First-principles data

When Ga2 Ge1 Sr5 (space group I4/mcm) is calculated with r2SCAN meta-GGA, the occupation n_4s per Ga atom is 1.5, the centre of gravity of the occupied Ga 4s states with respect to the Fermi energy is -5.81 eV, the occupation n_4p per Ga atom is 3.1, the centre of gravity of the occupied Ga 4p states with respect to the Fermi energy is -1.19 eV, the occupation n_4s per Ge atom is 1.8 and the centre of gravity of the occupied Ge 4s states with respect to the Fermi energy is -7.49 eV.
We ran MS0 on Ga3 Ir2 Pd1 (space group P4/mmm) and found that its density of states within about 0.4 eV of the Fermi energy is 0.243 states/eV per atom.
When Fe1 Mo1 Ta1 (space group P4/nmm) is calculated with r2SCAN meta-GGA, the perceptual lightness L* is 80, the CIELAB a* is 0.00, the b* value is 0.00 and the CIELAB chroma C* is 1.
When Au2 Ba2 In1 (space group P4/mbm) is calculated with r2SCAN meta-GGA, the modulus of the indium nuclear quadrupole coupling e²Qq/h is 35.6 MHz and the highest In NQR frequency is 5.93 MHz.
We ran r2SCAN meta-GGA on Ag2 La2 Pd1 (space group Amm2) and found that its partial DOS of La 5d states at EF per eV and La atom is 0.93, its partial DOS of La 4f states at EF per eV and La atom is 0.096, its partial DOS of Pd 4d states at EF per eV and Pd atom is 0.11 and its partial DOS of Ag 4d states at EF per eV and Ag atom is 0.045.
We ran r2SCAN meta-GGA on Ag3 Al4 Ga1 Sr2 (space group P-4m2) and found that its dip position in the reflection spectrum is 420 nm and its reflectivity at the dip is 47 %.
We ran r2SCAN + SOC on K4OBr2 (space group I4/mmm) and found that its a-axis Seebeck coefficient αa (undoped, T = 900 K) is -374 uV/K and its undoped thermopower at 900 K with ∇T along c is -830 uV/K.
When Bi2RuO6 (space group C2/m) is calculated with r2SCAN meta-GGA, the net spin moment is 0.00 μB/atom.
We ran r2SCAN meta-GGA on Au1 Cu2 F6 (space group C2/c) and found that its electron band mass is 4.20 m_e.
We ran PBEsol+DMFT on Nb2 Sb4 Si4 Ta1 V1 (space group I4mm) and found that its largest long-lived d-shell local moment in the paramagnetic state is 0.150 Bohr magnetons, its maximum short-time (τ = 0) d-shell moment is 1.851 Bohr magnetons and its QP mass enhancement is 1.124.
When Si on P's site in SrAgP (space group P63/mmc) (in the growth that favours it most) is calculated with r2SCAN with HSE06 band edges, the E_f(q = 0, EF = E_VBM) is 0.39 eV and the E_f(q = -1, EF = E_VBM) is 0.40 eV.
We ran HSE06 hybrid DFT on Br8 Co1 Na3 Tl3 (space group R-3m) and found that its computed band gap is 3.16 eV.
We ran r2SCAN meta-GGA on Ba2 Cr1 O6 Pd1 (space group P-3m1) and found that its TC is 3.9 K, its mean-field ordering temperature is 11 K, its paramagnetic Curie temperature θp is 11 K, its energy width of the spin-wave spectrum is 6.4 meV, its spin-wave stiffness coefficient is 4.7 meV Å² and its exchange stiffness is 0.03 pJ/m.
When Cu1 Ga3 Pd2 Zn3 (space group P-62m) is calculated with r2SCAN meta-GGA, the ε″ (interband, 3 eV) is 12 and the ε″ (interband, 5 eV) is 7.7.
We ran HSE06+D3 on claudetite (As2O3) (space group P2_1/c) and found that its formation energy per atom is -1.19 eV per atom. As measured, it has a formation enthalpy of -639.7 kJ/mol (monoclinic, 298 K).
We ran r2SCAN meta-GGA on Cu2 O4 Y1 (space group I4_1/a) (-1.5% equibiaxial strain in (001)) and found that its volume is 10.6 A^3/atom.
When Al3 As4 Ga1 Mg4 O4 (space group P1) is calculated with r2SCAN+D3(BJ), the direction-averaged optical dielectric constant is 6.586 and the static refractive index n(0) averaged over directions is 2.566.
When B1 Li1 P2 Rb2 (space group C2/m) is calculated with r2SCAN+rVV10, the energy above the hull (EAH) is 42 meV/atom, the cohesive energy Ec is 3.33 eV per atom and the ρ_calc is 2.64 g cm⁻³.
We ran r2SCAN+rVV10 on Ge1 La8 S3 Se4 (space group R-3m) and found that its EFG tensor eigenvalue Vzz for S is -0.69 ×10²¹ V/m², its sulfur electric field gradient (EFG) asymmetry parameter is 0.40, its modulus of the sulfur nuclear quadrupole coupling e²Qq/h is 1.17 MHz and its highest S NQR frequency is 0.598 MHz.
We ran r2SCAN+rVV10 on a (0 0 1) slab of As1 Sb3 Te6 (space group P2_1/m) (Te termination above Sb, Te and Te and, on the other side, Te termination above Sb, Te and Sb) and found that its average surface energy of the two slab faces is 0.23 J m-2 and its directionally averaged mean tensile surface stress f is 0.1 N/m.
We ran PBEsol+DMFT on Y2TiNbSi2 (space group P-4m2) and found that its largest long-lived d-shell local moment in the paramagnetic state is 0.184 Bohr magnetons and its maximum short-time (τ = 0) d-shell moment is 1.751 Bohr magnetons.
When ordered Ta0.5Nb0.5Mn (space group P4/mmm) is calculated with PBEsol + SOC, the superconducting Tc for a Coulomb pseudopotential of 0.10 is 0.00 K and the superconducting Tc for a Coulomb pseudopotential of 0.16 is 0.00 K.
We ran HSE06 hybrid DFT on Cu2 Mo4 O13 (space group P-1) and found that its computed band gap is 1.64 eV.
When Ca3TeO6 (space group P21/c) is calculated with r2SCAN+rVV10, the bulk modulus B is 130 GPa.
When Na2CuAsS4 (space group I-4) is calculated with r2SCAN shifted to the HSE06 gap, the computed absorption onset relative to the band gap is 0.05 eV, the energy at which direct absorption first reaches 10 per micrometre is 2.55 eV, the direct optical absorption coefficient α at λ = 589 nm is 0.00 per μm and the ideal PCE at 0.5 μm absorber thickness (direct transitions only) is 13.7 %.
We ran PBEsol + SOC on β-LiSn and found that its vF,rms is 0.86 ×10⁶ m/s, its logarithmic average phonon frequency ω_log is 11 meV, its ħω̄_2 is 16 meV, its electron-phonon coupling constant λ times mean square phonon energy is 110 meV², its median phonon energy weighted by α²F(ω)/ω is 9.2 meV and its maximum phonon energy is 36 meV.
We ran r2SCAN meta-GGA on Al2 B2 Ba1 O7 (space group R32) and found that its dominant Raman mode frequency is 111 cm^-1, its percent of the area under the Raman spectrum due to the strongest band is 38, its scattering efficiency of the strongest Raman-active phonon is 15 ×10⁻⁹ per cm per sr, its Raman efficiency (total) is 40 ×10⁻⁹ per cm per sr and its average ion-clamped dielectric constant is 2.40. In experiments on Al2 B2 Ba1 O7 (R32), the electronic permittivity is 2.46 (in the basal plane, square of the refractive index at the longest measured wavelength).
We ran r2SCAN + SOC on Ac4 Au1 Li1 O8 (space group Cmmm) and found that its band gap Eg including spin-orbit coupling (r2SCAN) is 1.87 eV.
When Ba2 Mg1 S3 (space group P-3m1) is calculated with r2SCAN meta-GGA, the frequency of the lowest Γ-point optical mode (negative values denote imaginary frequencies) is 66.15 cm^-1.
We ran r2SCAN meta-GGA on F9 K5 Pa1 (space group Cmc2_1) and found that its Pa-projected spin moment magnitude from a calculation with spin-orbit coupling is 0.76 Bohr magnetons and its total spin magnetic moment with spin-orbit coupling is 0.94 μB per formula unit.
When 24R-SiC (space group R3m) is calculated with r2SCAN meta-GGA, the net spin moment is 0.00 μB/atom.
When S vacancy in Ag2TeS3 (space group Cc) (site 4a at 0.26 0.46 0.68) is calculated with r2SCAN with HSE06 band edges (remark: further charges may be stable), the (2+/0) defect level above the top of the valence band is 0.49 eV and the (2+/0) defect level below the bottom of the conduction band is 1.78 eV.